| crystal | symmetry | case | functional | remark | result | lab value |
|---|---|---|---|---|---|---|
| aluminum telluride Al₂Te₅ | Cmc2₁, orthorhombic | - | r2SCAN and r2SCAN+rVV10 | - | clamped-ion dielectric permittivity ε(∞) 10.6; phonon contribution to the static permittivity 20.2; optical index n 3.26; birefringence Δn 1.139; below-bandgap Fresnel reflectance 0.281; optical polarizability 41.9 Å³ per formula unit | - |
| Fe(NH₃)₂C₂O₄ | C2/c, monoclinic | - | r2SCAN+U+rVV10 | - | Fe 3d electron count per atom (filled states) 6.2; occupied Fe 3d band center relative to the valence band maximum -3.21 eV; C 2p electron count per atom (filled states) 1.4; occupied C 2p band center relative to the valence band maximum -6.98 eV; O 2p electron count per atom (filled states) 4.7; occupied O 2p band center relative to the valence band maximum -5.00 eV | - |
| Y-Cu-Au compound Y₃CuAu₂ | P-3m1, trigonal | - | r2SCAN | - | ε′(633 nm) -3.8; Im(ε) at 633 nm 5.2 | - |
| Cs₂ReI₄Cl₂ | C2/m, monoclinic | - | r2SCAN+rVV10 | - | E_above_hull 22 meV atom⁻¹; atomisation energy per atom 3.15 eV atom⁻¹; density ρ 5.01 g/cc; E_form (SOC) -1.133 eV atom⁻¹ | - |
| Cr2(SO4)3 | R-3 | - | optB86b-vdW | - | calculated lowest direct bandgap 1.90 eV | - |
| K4Ge(P2S6)2 | C2/c | - | r2SCAN+rVV10 | - | ⟨q_Bader⟩(K) 0.85 e; ⟨q_Bader⟩(Ge) 1.39 e; ⟨q_Bader⟩(P) 1.46 e; ⟨q_Bader⟩(S) -0.89 e | - |
| MoCoGe4 | Pmc21 | - | r2SCAN | - | heat of formation 0.0 eV atom⁻¹ | - |
| Sc2(CN2)3 | C2/m | - | r2SCAN | - | r2SCAN band gap before spin-orbit correction 2.06 eV | - |
| AgNb on amorphous HfSiO4 | - | - | r2SCAN with HSE06 band edges | a learned potential made the glass; doubtful | p-SBH 4.74 eV | - |
| copper chromium iridium oxide CuCrIrO₆ | P-31c, trigonal | - | HSE06 | - | calculated electronic band gap 0.8 eV | - |
| Al₅As₃S₃ | Pmm2, orthorhombic | - | r2SCAN | - | elastic stiffness constant C44 29.0 GPa; elastic stiffness constant C55 43.0 GPa; elastic stiffness constant C66 15.2 GPa | - |
| strontium palladium gold nitride Sr₂PdAuN | P4/mmm, tetragonal | - | r2SCAN | - | reflectivity for light of wavelength 450 nm 40 %; reflectivity for light of wavelength 550 nm 36 %; reflectivity for light of wavelength 633 nm 41 %; reflectivity for light of wavelength 650 nm 42 % | - |
| indium phosphide InP | P4₂/mnm, tetragonal | - | r2SCANh | - | cell volume per atom 27 Å3/atom | InP (F-43m): volume = 25.27 Å³/atom (diffraction) |
| sodium scandium chromium telluride Na₄Sc₃CrTe₈ | R-3m, rhombohedral | - | r2SCAN+rVV10 shifted to the HSE06 gap | - | n_∞ 2.95; clamped-ion dielectric permittivity ε(∞) 8.70; refractive index at 589 nm 3.39; optical birefringence (λ → ∞) 0.387; Δn(589 nm) 0.620; photon energy at which the direct absorption coefficient reaches 1 μm⁻¹ 1.13 eV | - |
| Ni3Ti-type TiPt₃ | - | Bi substituting for Pt (site 1 of 2), 1 in 24 | r2SCAN+SOC | - | DOS within ~0.4 eV of E_F 0.572 states/eV per atom | - |
| polar orthorhombic HfO₂ | Pca2₁, orthorhombic | Ru substituting for Hf | r2SCAN with HSE06 band edges | - | number of unpaired electrons (q = +3) 1; number of unpaired electrons (q = +2) 2; number of unpaired electrons (q = +1) 3; number of unpaired electrons (q = 0) 2; number of unpaired electrons (q = -1) 1 | - |
| NbBS | R-3m | - | r2SCAN+rVV10 | - | mean imaginary part of the interband dielectric function from 800 to 2500 nm 18 | - |
| bilayer with In2Se3-oct on top of PbI₂ | - | - | HSE06 with r2SCAN's spin-orbit shift | - | calculated band gap E_g of PbI₂ 2.54 eV; calculated band gap E_g of In₂Se₃-oct 1.50 eV | - |
| Tl4ScCl7 | C2/m | - | r2SCAN+rVV10 | - | E_above_hull 53 meV atom⁻¹; atomisation energy per atom 3.53 eV atom⁻¹; density ρ 5.23 g/cc; E_form (SOC) -1.573 eV atom⁻¹ | - |
| tantalum nitride Ta₃N₅ | Cmcm, orthorhombic | Ni substituting for Ta, site 8f at 0 0.13 0.56 | HSE06 | further charges may be stable | (0/−) level relative to the valence band maximum 0.00 eV; (0/−) level's depth below the conduction band minimum 2.24 eV; (−/2−) level relative to the valence band maximum 0.68 eV; (−/2−) level's depth below the conduction band minimum 1.56 eV; (2−/3−) level relative to the valence band maximum 1.05 eV; (2−/3−) level's depth below the conduction band minimum 1.18 eV | - |
| beta-FeSe | P4/nmm, tetragonal | - | MS2 | in its own antiferromagnetic order | magnetization M 0.0 μB/atom | - |
| aluminum tantalum tungsten oxide AlTaWO₇ | P2₁/c, monoclinic | no spin | r2SCAN+rVV10 | - | cell volume per atom 11 Å3/atom | - |
| Ca2LaNbO6 | R3 | -1% biaxial strain in the (0001) plane | PBEsol | - | static relative permittivity 21 | unstrained Ca2LaNbO6 (P21/c): static permittivity = 20.6 (ceramic, at 9.4 GHz) |
| Cs₂GeH₄ | P2₁/m, monoclinic | - | r2SCAN+rVV10 | - | effective mass of electrons along the crystallographic b axis 0.77 m_0; a-axis electron effective mass 0.85 m_0; electron effective mass perpendicular to the ab plane 1.2 m_0 | - |